Calculated properties

Formula & Symmetry & System & expt. & Method & Remark & Result \\
\hline
CrAu$_{4}$ & No. 87 & - & - & DFT-r2SCAN & - & average on-site harmonic force constant for chromium 87 N/m; average on-site harmonic force constant for gold 104 N/m \\
BaO(100) with a HoAs(100) overlayer, lattice match 2 & - & - & - & r2SCAN+rVV10 & this method failed a lab check: work of separation & interfacial work of separation 0.663 J m⁻² \\
CdGaAsS & Pmn21 & - & - & r2SCAN+rVV10 & - & volume per atom 24 Å³/atom \\
barium zinc oxide & No. 152 & - & - & DFT-r2SCAN & - & in-plane (ab) electron effective mass 0.42 m_0; conduction-band effective mass along c 0.38 m_0 \\
YSc$_{3}$Fe & No. 221 & - & - & DFT-r2SCAN & - & DOS(E$_{F}$) 1.01 per eV per atom \\
Y2MgCu2 & Immm & - & - & DFT-r2SCAN & - & optical reflectivity R at 450 nm 49 %; optical reflectivity R at 550 nm 62 %; optical reflectivity R at 633 nm 67 %; optical reflectivity R at 650 nm 68 % \\
NiAs-type scandium monotelluride & - & neutral V$_\text{Sc}$, Sc-rich & - & r2SCAN+rVV10 & - & E$_{form}$ 0.5 eV \\
Y5PtTe4 & I4/mmm & - & - & r2SCAN+rVV10 & metallic, and in good metals electrons carry most of the heat & B/G 1.94; longitudinal sound velocity 4.14 km/s; transverse sound velocity 2.29 km/s; mean acoustic wave velocity 2.55 km/s; T$_{D}$ 250 K; κ$_{min}$ 0.53 W/m-K \\
Rb$_{2}$TeSe$_{2}$ & No. 36 & n-type carriers & - & r2SCAN + spin-orbit coupling & The undoped crystal's own electrons and holes change the coefficient by 10 μV/K or more up to 10¹⁸ per cm³ at 900 K, and the second set's often at heavier doping and lower temperature too. Those values hang on the gap, and on giving electrons and holes the same relaxation time. r2SCAN usually makes a gap too narrow. HSE06 gives these bands a gap of 1.41 eV & Seebeck coefficient α for a doping density of 1e+18/cm³ at 900 K -546 μV K⁻¹; Seebeck coefficient α for a doping density of 1e+19/cm³ at 900 K -433 μV K⁻¹; Seebeck coefficient α for a doping density of 1e+20/cm³ at 900 K -238 μV K⁻¹; Seebeck coefficient α for a doping density of 1e+21/cm³ at 900 K -86 μV K⁻¹ \\
UCo$_{5}$ & No. 166 & - & volume = 13.32 Å³/atom (diffraction) & DFT-r2SCAN & - & volume per atom 13 Å³/atom \\
Y4Al4O11 & Pm & electrons & - & r2SCAN + spin-orbit coupling & - & Seebeck coefficient α for a doping density of 1e+18/cm³ at 600 K -695 μV K⁻¹; Seebeck coefficient α for a doping density of 1e+19/cm³ at 600 K -497 μV K⁻¹; Seebeck coefficient α for a doping density of 1e+20/cm³ at 600 K -301 μV K⁻¹; Seebeck coefficient α for a doping density of 1e+21/cm³ at 600 K -120 μV K⁻¹ \\
film of MgS(100) on cubic BN(100) & - & - & - & r2SCAN+rVV10 with HSE06 band edges & - & valence band lineup (film measured from the substrate) 0.19 eV; conduction band lineup (film measured from the substrate) -1.77 eV \\